hexagonal W2MoC3 (space group P-6m2) by SevenNet-0 (machine-learned potential) (remark: without LO-TO splitting) -> highest zone-center phonon frequency 740 cm-1
cubic perovskite CsCaBr3 (space group Pm-3m) by DFT (PBEsol) (remark: without LO-TO splitting) -> highest zone-center phonon frequency 208 cm-1
α-GeTe, ε_biax = -2% in the (0001) plane by DFT (PBE) (remark: without LO-TO splitting) -> highest zone-center phonon frequency 147 cm-1; vs experimental value: unstrained GeTe (rhombohedral, R3m): highest zone-centre phonon 122 cm⁻¹ (A1 mode, Raman)
rhombohedral HfZrC2 (space group R-3m) by r2SCAN meta-GGA (remark: without LO-TO splitting) -> highest zone-center phonon frequency 688 cm-1
orthorhombic In2AlAs2Sb (space group Imm2), uniaxial strain ∥ [001]: +2% by CHGNet 0.3.0 (machine-learned potential) (remark: without LO-TO splitting) -> highest zone-center phonon frequency 244 cm-1
PtCo2Ni (space group P4/mmm) by EAM (force field) (remark: without LO-TO splitting) -> highest zone-center phonon frequency 282 cm-1
hcp Re, ε_biax = +2.4% in the (0001) plane by PET-MAD-S 1.6 (machine-learned potential) (remark: without LO-TO splitting) -> highest zone-center phonon frequency 117 cm-1
orthorhombic NaIn2AlTe4 (space group I222) by r2SCAN+rVV10 (remark: without LO-TO splitting) -> highest zone-center phonon frequency 304 cm-1
δ-TiH2 (space group Fm-3m), under 6 GPa by DFT (PBEsol) (remark: without LO-TO splitting) -> highest zone-center phonon frequency 1362 cm-1
gray tin (Sn) by AM05 (remark: without LO-TO splitting) -> highest zone-center phonon frequency 181 cm-1; vs experimental value: Sn (diamond cubic (alpha-Sn), Fd-3m): highest zone-centre phonon 198 cm⁻¹ (film, 300 K, Raman spectroscopy)
rock salt TiC, +1.12% shear, axes [110] and [001] by DFT (PBEsol) (remark: without LO-TO splitting) -> highest zone-center phonon frequency 547 cm-1
hexagonal Be2AlF7 (space group P6_3/m) by r2SCAN+rVV10 (remark: without LO-TO splitting) -> highest zone-center phonon frequency 975 cm-1
trigonal TaNbMo (space group P3m1) by PET-OMat-S (machine-learned potential) (remark: without LO-TO splitting) -> highest zone-center phonon frequency 202 cm-1
tetragonal HfSiC2 (space group P-4m2) by LAK (remark: without LO-TO splitting) -> highest zone-center phonon frequency 771 cm-1
L12 LuPt3 (space group Pm-3m) by PET-OMat-S (machine-learned potential) (remark: without LO-TO splitting) -> highest zone-center phonon frequency 159 cm-1
hexagonal ZrBr2 (space group P6_3/mmc) by r2SCAN+rVV10 (remark: without LO-TO splitting) -> highest zone-center phonon frequency 276 cm-1